Calculated properties

* Hg3ZnSeTe3 (Pmm2): PET-OMAD-S (machine-learned potential) volume 31.4 Å³/atom
* Ti3MoPd2 (P-3m1), at 8 GPa: PET-OMat-S (machine-learned potential) volume 15.1 Å³/atom
* Cu2CdGeTe3Se (Cm): HSE06+D3 volume 26.0 Å³/atom
* BTaO4 (F-43m): DFT-PBEsol volume 18.3 Å³/atom; vs experiment: BTaO4 (I41/amd): volume 8.82 Å³/atom (diffraction)
* Cr3S4-type FeTi2S4 (C2/m): DFT-r2SCAN volume 16.9 Å³/atom
* Ti3Au (Cmcm): PET-OMAD-S (machine-learned potential) volume 16.4 Å³/atom; vs experiment: Ti3Au (Pm-3m): volume 17.83 Å³/atom (diffraction)
* HfZrTi2Si8 (Pm), -0.8% biaxial strain in the (100) plane: SevenNet-l3i5 (machine-learned potential) volume 15.4 Å³/atom
* LiY2AuO2Te2 (P-4m2), +2.4% uniaxial strain along [100]: SCAN volume 19.7 Å³/atom
* Sn3Te2Se (Cmc2_1): r2SCAN+rVV10 volume 30.7 Å³/atom
* PtSnSe (P2_13): vdW-DF3-opt2 volume 21.1 Å³/atom
* Ti4PdAu (Cmmm): DFT-r2SCAN volume 16.5 Å³/atom
* Ta5Bi (Cmmm): DFT-PBEsol volume 18.6 Å³/atom
* Ti2CuAl3 (P-6m2): OFR2 volume 15.0 Å³/atom
* IrTe3 (P21/c): r2SCAN+rVV10 volume 25.5 Å³/atom
* CHN (I4mm), at 4 GPa: rVV10 volume 10.0 Å³/atom
* platinum diselenide (PtSe2) (R-3m): r2SCAN+rVV10 volume 22.0 Å³/atom; vs experiment: PtSe2 (P-3m1): volume 20.18 Å³/atom (diffraction)
* TiRhAs (F-43m): optB86b-vdW volume 16.8 Å³/atom; vs experiment: TiRhAs (Pnma): volume 14.88 Å³/atom (diffraction)
* In4Ga3AlSb8 (P-4m2): DFT-r2SCAN volume 32.0 Å³/atom
* Sc5FeZn4 (P4/mmm): DFT-r2SCAN volume 17.7 Å³/atom
* RbTbMo2O8 (P-3m1): DFT-r2SCAN volume 20.0 Å³/atom
* Li2LaAgI6 (P-3m1): DFT-HSE06 volume 53.3 Å³/atom
* Sr2LaPd (Cmcm): DFT-r2SCAN volume 37.9 Å³/atom
* CeMgTeO6 (P-31c): DFT-r2SCAN volume 12.6 Å³/atom
* CaGa2WTe6 (P1): DFT-r2SCAN volume 32.1 Å³/atom